When NiPd2O3 [P42/mmc, No. 131] is calculated with r2SCAN+U, the volume is 12 Å³ per atom. We ran r2SCAN on Ga2NP [P3m1, No. 156] ((10-10) plane strained biaxially by +1.2%) and found that its volume is 16 Å³ per atom. We ran r2SCAN on BaSrPd10 [Pmmm, No. 47] and found that its volume is 19 Å³ per atom. When Rb2AgAlH6 [I4/mmm, No. 139] is calculated with r2SCAN, the volume is 14 Å³ per atom. We ran PBEsol on SrIn4As2 [C2/m, No. 12] and found that its volume is 26 Å³ per atom. We ran r2SCAN+rVV10 on BaAs2F8 [C2/m] and found that its volume is 15 Å³ per atom. When delafossite AgInO2 [R-3m] (+1.6% biaxial strain in the (11-20) plane) is calculated with PBEsol, the volume is 15 Å³ per atom. In experiments on unstrained AgInO2 (R-3m), the volume is 14.63 Å³/atom (diffraction). We ran r2SCAN+rVV10 on Cs2La2US6 [C2/m, No. 12] and found that its volume is 34 Å³ per atom. We ran revPBE on orthorhombic CrAs and found that its volume is 16 Å³ per atom. Experimentally, it has a volume of 15.57 Å³/atom (diffraction). We ran r2SCAN on V3AuC2 [C2/m, No. 12] and found that its volume is 11 Å³ per atom. We ran r2SCAN on SrC2 [P2/c, No. 13] and found that its volume is 17 Å³ per atom. Experiment gives SrC2 (I4/mmm) a volume of 19.09 Å³/atom (diffraction). We ran r2SCAN on CsInSe2 [C2/c] and found that its volume is 38 Å³ per atom. When Cs4BeSb2 [R-3m, No. 166] is calculated with r2SCAN, the volume is 51 Å³ per atom. We ran r2SCAN+rVV10 on At3Cl2 [P1, No. 1] and found that its volume is 42 Å³ per atom. We ran r2SCAN+SOC on NbW2Mo3 [Amm2, No. 38] and found that its volume is 16 Å³ per atom. We ran r2SCAN on TiTa2VCr5 [P-3m1, No. 164] and found that its volume is 14 Å³ per atom.